Simulation summary

We ran HSE06 hybrid DFT on SnPbLi2S2Se2 [P2] (under biaxial strain of -0.75% in the (001) plane) and found that its average volume per atom is 23.9 Å^3/atom.
We ran r2SCAN meta-GGA on the random-alloy phase of Mo0.762V0.238Si2 [P6222] and found that its average volume per atom is 13.1 Å^3/atom.
We ran DFT (PBEsol) on Sb3AsN4O4 [P1] and found that its average volume per atom is 18.7 Å^3/atom.
We ran PET-OMat-S (machine-learned potential) on BaPtHgGa2 intermetallic [I-4m2] and found that its average volume per atom is 23.9 Å^3/atom.
In the lab, ScSb (Fm-3m) shows a volume of 25.05 Å³/atom (diffraction). When scandium antimonide [P4/mmm] is calculated with HSE06 hybrid DFT (remark: doubtful: it relaxed to a cell whose proportions differ from the given one's by over 8%), the average volume per atom is 23.6 Å^3/atom.
When Sr3SiO (Pnma) is measured, the volume is 25.54 Å³/atom (diffraction). When Sr3SiO [Imma] is calculated with r2SCAN meta-GGA, the average volume per atom is 25.7 Å^3/atom.
When Ag2B2TeS2Se [C2] (under biaxial strain of +3.6% in the (001) plane) is calculated with DFT (PBEsol), the average volume per atom is 18.5 Å^3/atom.
We ran r2SCAN meta-GGA on CoGaGe2 (cobalt gallium germanide) [I4/mmm] and found that its average volume per atom is 15.7 Å^3/atom.
When Os2LuSiC [Cmcm] is calculated with r2SCAN meta-GGA, the average volume per atom is 14.8 Å^3/atom.
We ran r2SCAN meta-GGA on Mn7W2N9 [P21] and found that its average volume per atom is 12.5 Å^3/atom.
We ran r2SCAN+rVV10 on AuIn2Te [Pmn21] and found that its average volume per atom is 27.2 Å^3/atom.
When Co4Ni intermetallic [Immm] (under biaxial strain of -2% in the (100) plane) is calculated with PET-OMat-S (machine-learned potential), the average volume per atom is 10.5 Å^3/atom.
When beryllium diboride [Cmcm] is calculated with r2SCAN meta-GGA, the average volume per atom is 7.7 Å^3/atom.
We ran PET-MAD-S 1.6 (machine-learned potential) on wurtzite MgSe [P63mc] (-2.25% uniaxial strain along [11-20]) and found that its average volume per atom is 26.2 Å^3/atom.
When NbMoGaC (niobium molybdenum gallium carbide) [P-3m1] is calculated with r2SCAN meta-GGA, the average volume per atom is 13.8 Å^3/atom.
We ran r2SCAN meta-GGA on Hf2ZrTaN4 (hafnium zirconium tantalum nitride) [P2/m] and found that its average volume per atom is 11.4 Å^3/atom.